Computed values

A neutral Al-site vacancy (VAl) (next to 11 Al and 1 Ni) in NiAl8 (space group I4/mmm, #139) (cell size N_atoms = 27) was studied in vdW-DF-cx, where its density of states within about 0.4 eV of the Fermi energy equals 0.451 states/eV per atom.
perovskite-type YRh3B (space group Pm-3m) was studied in r²SCAN with spin–orbit coupling, where its mL(Rh) with spins along the a direction equals 0.007 μB.
Within r²SCAN, Nb8Mn (space group I4/mmm, #139) is found to have a lowest zone-center optical phonon frequency (negative if imaginary) of 98.02 1/cm.
Within r²SCAN, LiTa27O27 (space group P4/mmm, #123) is found to have a calculated energy gap of 0.00 eV.
K2NaTlBr6 (space group P2_1/c, #14) was studied in r²SCAN+rVV10, where its average net Bader charge per K atom equals 0.85 e, its average net Bader charge per Na atom equals 0.87 e, its average net Bader charge per Tl atom equals 1.18 e and its average net Bader charge per Br atom equals -0.63 e.
Within r²SCAN, CoPd4Ag (space group P4/mmm) is found to have a crystallographic density Dx of 11.1 g/cm3.
Sr2HgO2Cl2 (space group C2/m, #12) (-0.5% (001) biaxial strain) was studied in PBEsol, where its lowest zone-center optical phonon frequency (negative if imaginary) equals 33.77 1/cm, its average electronic part of the relative permittivity equals 3.635 and its directionally averaged long-wavelength refractive index equals 1.907.
Electrons in Sr3Al2P4 (space group C2/c) was studied in r²SCAN with spin–orbit coupling, where its S (300 K, doping 1e+18 cm⁻³) equals -465 uV/K, its S (300 K, doping 1e+19 cm⁻³) equals -270 uV/K, its S (300 K, doping 1e+20 cm⁻³) equals -111 uV/K and its S (300 K, doping 1e+21 cm⁻³) equals -64 uV/K.
La2MgTe4 (space group I-42d, #122) was studied in r²SCAN+rVV10, where its first-order pressure coefficient of the electronic gap equals -32.2 meV/GPa, its calculated derivative of the band gap with respect to ln V equals 1.37 eV, its calculated logarithmic volume derivative of the minimum direct bandgap equals 1.37 eV and its B equals 42.5 GPa.
The 193Ir Mössbauer resonance in SrTiTaIr2 (space group I-4m2, #119) was studied in r²SCAN, where its δIS (Ir, rel. to Ir metal) equals 2.83 mm/s.
BaAu2Zn (space group Pnma, #62) was studied in r²SCAN, where its N_5d(EF) of Ba in states/(eV·Ba atom) equals 0.62, its N_5d(EF) of Au in states/(eV·Au atom) equals 0.047 and its N_3d(EF) of Zn in states/(eV·Zn atom) equals 0.006.
FeGa4Al (space group I4/mcm, #140) was studied in r²SCAN, where its ⟨ε2^inter⟩ (800–2500 nm) equals 40.
RbPtO6I (space group P312) (-0.8% biaxial strain in the (11-20) plane) was studied in r²SCAN, where its εs equals 6.7.
Ba2NdSbO6 (space group R-3) (at 300 K) was studied in r²SCAN, where its median mean free path of heat carriers equals 1.7 nm, its median vg of heat-carrying phonons equals 1.9 km s⁻¹ and its thermal-conductivity-weighted median phonon lifetime equals 0.93 ps.
ScGaAl2N4 (space group P-42m, #111) was studied in AM05, where its calculated Eg^dir equals 3.400 eV.
Mg2ZnCrN4 (space group I-42m, #121) was studied in r²SCAN shifted to the HSE06 gap, where its refractive index in the long-wavelength limit equals 2.57, its electronic contribution to the dielectric constant equals 6.59, its index of refraction n for 589 nm light equals 2.82, its static electronic birefringence equals 0.206, its birefringence (λ = 589 nm) equals 0.312 and its direct absorption edge (α = 1 μm⁻¹) equals 2.83 eV.
Within rVV10, S (space group Cmme, #67) (at a pressure of 8 GPa) (remark: without LO-TO splitting) is found to have a highest phonon wavenumber at q = 0 (without LO–TO splitting) of 724 1/cm. Measurements on S (Fddd) at ambient pressure find a highest zone-centre phonon of 476.8 cm⁻¹ (vibrational spectroscopy below 20 K).
Within HSE06 with spin–orbit coupling, SrMg2BiSb (space group P3m1, #156) is found to have a Seebeck coefficient at zero doping and T = 600 K of -104 uV/K and a Seebeck coefficient at zero doping and T = 900 K of -105 uV/K.
Within r²SCAN with HSE06 band edges, a native Mg interstitial (Mg_i) in kotoite (Mg3(BO3)2) (in the growth limit that most favours this defect) (remark: further charges may be stable) is found to have a formation energy at the VBM for charge state +2 of -5.54 eV and a formation energy at the VBM for charge state 0 of 4.83 eV.
Within r²SCAN, ErCoSi (100) (space group Pnma, #62) (top layer Er, then Co) is found to have an Er surface-atom displacement along the outward normal, referenced to the slab center of -0.16 Å.
LiGeNbO5 (space group Pnma, #62) was studied in r²SCAN with spin–orbit coupling, where its spin splitting of the valence band equals 0.00 meV, its α (VB spin splitting) equals 0.00 eV Å, its conduction-band spin splitting equals 0.00 meV and its conduction band spin splitting parameter αc equals 0.00 eV Å.
Within HSE06, Al substituting for In neighboring Ga substituting for In (AlIn–GaIn) in bixbyite In2O3 (space group Ia-3, #206) is found to have an association energy for (Al_In–Ga_In)¹⁺ formed from Al_In¹⁺ + Ga_In⁰ (isolated defects minus complex) of 0.11 eV and an association energy for (Al_In–Ga_In)⁰ formed from Al_In⁰ + Ga_In⁰ (isolated defects minus complex) of -0.14 eV.
Within r²SCAN+rVV10, Cu2P2O7 (space group P-1, #2) is found to have a G-modulus of 34 GPa and a Young's modulus of elasticity of 88.3 GPa.
Within r²SCAN, Th2AuSi3 (space group P-6m2, #187) is found to have a CIELAB lightness L* of 79, an a* value of 0.00, a colour coordinate b* of 5 and a C* of 5.
Within r²SCAN shifted to the HSE06 gap, CaZr2TeO8 (space group Cmmm) is found to have a direct absorption edge (α = 1 μm⁻¹) of 4.79 eV, a calculated absorption onset energy minus bandgap of 0.85 eV, a direct absorption edge (α = 10 μm⁻¹) of 5.61 eV, a 589 nm absorption coefficient due to k-conserving transitions of 0.00 per μm and an ideal PCE at 0.5 μm absorber thickness (direct transitions only) of 0.0 %.
Within r²SCAN, Y3Pd4Si4 (space group Immm, #71) is found to have a reflectance (λ = 450 nm) of 30 %, a reflectance (λ = 550 nm) of 48 %, a reflectance (λ = 633 nm) of 54 % and a reflectance (λ = 650 nm) of 55 %.
Within r²SCAN+rVV10 with HSE06 band edges, a WSeTe/MoSeTe heterobilayer (remark: this method failed a lab check: barrier for holes) is found to have a band offset VBM(MoSeTe) − VBM(WSeTe) of -0.318 eV.
Ca3Mg2Ag7 (space group R-3m, #166) was studied in r²SCAN, where its bulk resistivity times mean free path along the axis where the product is largest equals 16.2 ×10⁻¹⁶ Ω m².
Sr2MnGe2O7 (space group P-42_1m, #113) was studied in r²SCAN+U, where its density-of-states mass of conduction electrons equals 0.43 m₀, its CB effective density of states at room temperature equals 7e+18 cm⁻³, its energy separation to the next conduction band of the same spin equals 1.94 eV, its density-of-states mass md* for holes equals 19 m₀, its effective valence band density of states (300 K) equals 2e+21 cm⁻³ and its spacing between the uppermost valence band and the next one of like spin equals 0.13 eV.
Within r²SCAN, Fr4RbHg3F12 (space group Im-3m, #229) is found to have a total spin moment (SOC included) of 0.96 μB per formula unit.
Within r²SCAN, Ti2MnSi2 (space group Immm, #71) is found to have a titanium electric field gradient (Vzz) of -2.95 ×10²¹ V/m², a titanium electric field gradient (EFG) asymmetry parameter of 0.25, a Ti quadrupolar coupling constant CQ (absolute value) of 17.6 MHz, a maximum titanium nuclear quadrupole resonance (NQR) frequency of 3.75 MHz, a manganese electric field gradient (Vzz) of 0.68 ×10²¹ V/m² and a manganese electric field gradient (EFG) asymmetry parameter of 0.74.
Nb substituting for Sn (NbSn) in BiSnSbO6 (space group P312, #149) was studied in DD-RSH-CAM, where its charge-state transition level (1+/0) referenced to the VBM equals 3.11 eV and its charge-state transition level (1+/0) under the CBM equals 1.10 eV.